Computed values

Ga2HfTa3 (space group No. 42) by DFT (r2SCAN) => E above hull 21 meV per atom, cohesive energy 6.34 eV atom⁻¹, DOS(E_F) 0.51 per eV per atom, bare Sommerfeld coefficient 7.14 mJ/(mol K²), theoretical density 13.77 g cm⁻³, formation energy per atom including spin-orbit coupling -0.364 eV atom⁻¹
L12 Pt3Cu (space group Pm-3m) by DFT (r2SCAN) => E above hull 0.0 meV per atom, cohesive energy 5.37 eV atom⁻¹, DOS(E_F) 0.79 per eV per atom, bare Sommerfeld coefficient 7.48 mJ/(mol K²), theoretical density 18.67 g cm⁻³, formation energy per atom including spin-orbit coupling -0.120 eV atom⁻¹
Na2PtS2 (space group Cmc21) by r²SCAN+rVV10, quasi-harmonic to first order, at constant pressure, with the electrons' part, if any => r2SCAN isobaric heat capacity at 300 K 118.0 J/(mol K)
Ba3OS2 (space group P-3m1) by r²SCAN+rVV10 => vibrational entropy S_vib at T = 50 K 34.2 J/(mol K), vibrational entropy S_vib at T = 100 K 92.4 J/(mol K), vibrational entropy S_vib at T = 200 K 178.2 J/(mol K), vibrational entropy S_vib at T = 298 K 234.0 J/(mol K), vibrational entropy S_vib at T = 600 K 336.0 J/(mol K), vibrational entropy S_vib at T = 1000 K 412.2 J/(mol K)
AlCo2IrY2 (space group No. 12) by PBEsol+DMFT => electronic heat capacity coefficient 15.642 mJ/(mol K²)
4H-CSi, at 2.5 GPa by PET-OMAD-S (machine-learned potential) => frequency of the lowest Γ-point optical mode (negative values denote imaginary frequencies) 185.8 cm⁻¹, mean linear expansion coefficient α at 300 K 2.168 ppm/°C, α_⊥c(300 K) 1.813 ppm/°C, linear thermal expansion coefficient parallel to the c axis at 300 K 2.876 ppm/°C, macroscopic Grüneisen parameter at 300 K 0.660, isobaric heat capacity at 300 K 27.10 J/(mol K) [experiment: CSi (4H, P63mc) at ambient pressure: linear thermal expansion coefficient 4 10⁻⁶/K, linear thermal expansion coefficient 4.2 10⁻⁶/K (in the basal plane), linear thermal expansion coefficient 4.13 10⁻⁶/K (along c), heat capacity 27.6 J/(mol K) (298 K); CSi (phase not stated) at ambient pressure: Grüneisen parameter 0.76 (300 K)]
GdNbO4 (space group No. 15) by r²SCAN, quasi-harmonic to first order, at constant pressure, with the electrons' part, if any => r2SCAN isobaric heat capacity at 300 K 117.0 J/(mol K)
VNi14Sn (space group P4/mmm) by DFT (r2SCAN) => E above hull 51 meV per atom, cohesive energy 4.61 eV atom⁻¹, DOS(E_F) 1.14 per eV per atom, bare Sommerfeld coefficient 43.0 mJ/(mol K²), theoretical density 9.22 g cm⁻³, formation energy per atom including spin-orbit coupling -0.038 eV atom⁻¹
NbRuSi (space group Ima2) by DFT (r2SCAN) => E above hull 20 meV per atom, cohesive energy 6.51 eV atom⁻¹, DOS(E_F) 0.63 per eV per atom, bare Sommerfeld coefficient 4.47 mJ/(mol K²), theoretical density 8.40 g cm⁻³
Mo2Se3S (space group P-6m2) by r²SCAN+rVV10 => vibrational entropy S_vib at T = 50 K 10.8 J/(mol K), vibrational entropy S_vib at T = 100 K 42.6 J/(mol K), vibrational entropy S_vib at T = 200 K 109.8 J/(mol K), vibrational entropy S_vib at T = 298 K 160.2 J/(mol K), vibrational entropy S_vib at T = 600 K 259.2 J/(mol K), vibrational entropy S_vib at T = 1000 K 334.2 J/(mol K)
NbVGa2 (space group P4/mmm) by DFT (r2SCAN) => E above hull 73 meV per atom, cohesive energy 4.49 eV atom⁻¹, DOS(E_F) 0.42 per eV per atom, bare Sommerfeld coefficient 3.96 mJ/(mol K²), theoretical density 7.73 g cm⁻³
Zr2TiPd3 (space group Imma) by DFT (r2SCAN) => E above hull 81 meV per atom, cohesive energy 5.30 eV atom⁻¹, DOS(E_F) 0.80 per eV per atom, bare Sommerfeld coefficient 11.34 mJ/(mol K²), theoretical density 8.72 g cm⁻³
β-SnTe by PET-OMAD-S (machine-learned potential) => mean linear expansion coefficient α at 300 K 15.87 ppm/°C, macroscopic Grüneisen parameter at 300 K 1.568, isobaric heat capacity at 300 K 50.30 J/(mol K), entropy at 298.15 K 99.94 J/(mol K) [experiment: linear thermal expansion coefficient 20.8 10⁻⁶/K (300 K), heat capacity 12 cal/(mol K) (NaCl type, 300 K), standard entropy 103 J/(mol K) (cubic)]
ordered BaW0.5Mo0.5O3 (space group No. 225), at 10 GPa by PBEsol+DMFT => electronic heat capacity coefficient 11.925 mJ/(mol K²)
amorphous Zr62Ba38 oxide by r²SCAN+rVV10 (remark: a learned potential made the glass) => vibrational entropy (300 K) 2.84 k_B per atom, ZPE 58.8 meV per atom
NdO4Ta (space group No. 15) by DFT (r2SCAN) => molar heat capacity at constant volume at 50 K 20.4 J/(mol K), molar heat capacity at constant volume at 100 K 51.6 J/(mol K), molar heat capacity at constant volume at 200 K 92.4 J/(mol K), molar heat capacity at constant volume at 298 K 114.6 J/(mol K), molar heat capacity at constant volume at 600 K 138.6 J/(mol K), molar heat capacity at constant volume at 1000 K 145.2 J/(mol K) [experiment: heat capacity 121.4 J/(mol K) (powder, 298.15 K, adiabatic calorimetry)]
Ni3Pt4Ta (space group No. 139) by DFT (r2SCAN) => E above hull 29 meV per atom, cohesive energy 5.98 eV atom⁻¹, DOS(E_F) 0.67 per eV per atom, bare Sommerfeld coefficient 12.56 mJ/(mol K²), theoretical density 17.06 g cm⁻³, formation energy per atom including spin-orbit coupling -0.394 eV atom⁻¹
C3HfZr2 (space group No. 164) by DFT (r2SCAN) => molar heat capacity at constant volume at 50 K 12.6 J/(mol K), molar heat capacity at constant volume at 100 K 43.2 J/(mol K), molar heat capacity at constant volume at 200 K 87.6 J/(mol K), molar heat capacity at constant volume at 298 K 112.8 J/(mol K), molar heat capacity at constant volume at 600 K 138.6 J/(mol K), molar heat capacity at constant volume at 1000 K 145.2 J/(mol K)
AsSnTe2Y4 (space group No. 10) by r²SCAN+rVV10 => E above hull 16 meV per atom, cohesive energy 5.14 eV atom⁻¹, DOS(E_F) 0.26 per eV per atom, bare Sommerfeld coefficient 4.88 mJ/(mol K²), theoretical density 5.91 g cm⁻³, formation energy per atom including spin-orbit coupling -1.524 eV atom⁻¹
NiPd5S (space group No. 123) by DFT (r2SCAN) => E above hull 61 meV per atom, cohesive energy 4.12 eV atom⁻¹, DOS(E_F) 0.50 per eV per atom, bare Sommerfeld coefficient 8.19 mJ/(mol K²), theoretical density 9.97 g cm⁻³
Co3H2Y (space group No. 166) by DFT (r2SCAN) => E above hull 201 meV per atom, cohesive energy 4.03 eV atom⁻¹, DOS(E_F) 0.27 per eV per atom, bare Sommerfeld coefficient 3.78 mJ/(mol K²), theoretical density 6.90 g cm⁻³
Au3Sn2Sb2 (space group C2/m) by r²SCAN+rVV10 => E above hull 29 meV per atom, cohesive energy 3.50 eV atom⁻¹, DOS(E_F) 0.38 per eV per atom, bare Sommerfeld coefficient 6.37 mJ/(mol K²), theoretical density 10.61 g cm⁻³, formation energy per atom including spin-orbit coupling -0.083 eV atom⁻¹
LaCe2Y3S6 (space group C2/m) by DFT (r2SCAN) => E above hull 1 meV per atom, cohesive energy 5.83 eV atom⁻¹, DOS(E_F) 0.60 per eV per atom, bare Sommerfeld coefficient 17.0 mJ/(mol K²), theoretical density 5.31 g cm⁻³
Pd3SiZn3 (space group No. 166) by DFT (r2SCAN) => E above hull 101 meV per atom, cohesive energy 3.46 eV atom⁻¹, DOS(E_F) 0.32 per eV per atom, bare Sommerfeld coefficient 5.25 mJ/(mol K²), theoretical density 8.51 g cm⁻³
AgSbTeS (space group Pnma) by r²SCAN+rVV10, harmonic, at constant volume => C_V(298 K) from r2SCAN harmonic phonons 95.6 J/(mol K)
CrP2, (100)-oriented film, about 7 Å thick, with Mo for the outermost Cr by PBEsol+DMFT => electronic heat capacity coefficient 2.871 mJ/(mol K²)
ordered Hf0.5Zr1.5Rh (space group No. 99) by DFT (r2SCAN) => E above hull 14 meV per atom, cohesive energy 6.32 eV atom⁻¹, DOS(E_F) 0.70 per eV per atom, bare Sommerfeld coefficient 4.95 mJ/(mol K²), theoretical density 9.54 g cm⁻³, formation energy per atom including spin-orbit coupling -0.607 eV atom⁻¹
CuAuAl2S4 (space group I-42m) by DFT (r2SCAN) => molar heat capacity at constant volume at 50 K 52.8 J/(mol K), molar heat capacity at constant volume at 100 K 96.8 J/(mol K), molar heat capacity at constant volume at 200 K 152.8 J/(mol K), molar heat capacity at constant volume at 298 K 174.4 J/(mol K), molar heat capacity at constant volume at 600 K 192.8 J/(mol K), molar heat capacity at constant volume at 1000 K 196.8 J/(mol K)
Ga3Ir2Sr4 (space group No. 12) by DFT (r2SCAN) => E above hull 58 meV per atom, cohesive energy 3.81 eV atom⁻¹, DOS(E_F) 0.51 per eV per atom, bare Sommerfeld coefficient 10.80 mJ/(mol K²), theoretical density 6.53 g cm⁻³, formation energy per atom including spin-orbit coupling -0.473 eV atom⁻¹
Pt7Ni2 (space group P-31m), at 5 GPa by PBEsol+DMFT => electronic heat capacity coefficient 58.221 mJ/(mol K²)
In3Sn3Y2 (space group No. 47) by DFT (r2SCAN) => E above hull 27 meV per atom, cohesive energy 3.63 eV atom⁻¹, DOS(E_F) 0.43 per eV per atom, bare Sommerfeld coefficient 8.16 mJ/(mol K²), theoretical density 7.21 g cm⁻³, formation energy per atom including spin-orbit coupling -0.479 eV atom⁻¹
Pt2RhZn3 (space group No. 123) by DFT (r2SCAN) => E above hull 22 meV per atom, cohesive energy 4.11 eV atom⁻¹, DOS(E_F) 0.20 per eV per atom, bare Sommerfeld coefficient 2.88 mJ/(mol K²), theoretical density 13.83 g cm⁻³, formation energy per atom including spin-orbit coupling -0.553 eV atom⁻¹